DFT results

In experiments on Pt2Er (Fd-3m), the volume is 18.11 Å³/atom (diffraction). Calculations on Pt₂Er [Fd3̄m] with revPBE yield a volume of 19.0 Å³ per atom.

Calculations on ordered Nd₂Zr₁.₅Ti₀.₅O₇ [R3̄m] with r2SCAN yield a volume of 13.6 Å³ per atom.

Calculations on CaHF [F4̄3m] with r2SCAN yield a volume of 13.3 Å³ per atom.

Calculations on ZrAg₄Te₄ [I4̄2m] with r2SCAN yield a volume of 30.4 Å³ per atom.

With SevenNet-l3i5 (machine-learned potential), we obtain for MnCrW₂ [Fm3̄m] a volume of 13.3 Å³ per atom.

With r2SCAN+rVV10, we obtain for C₉H₁₂Cl₂CuN₄ [P1̄] a volume of 10.1 Å³ per atom.

Calculations on AuV₂TaN [P4/mmm] with r2SCAN yield a volume of 13.7 Å³ per atom.

With PBEsol, we obtain for Cu₄AgIr₃ [Cm] (-0.5% (001) biaxial strain) a volume of 13.2 Å³ per atom.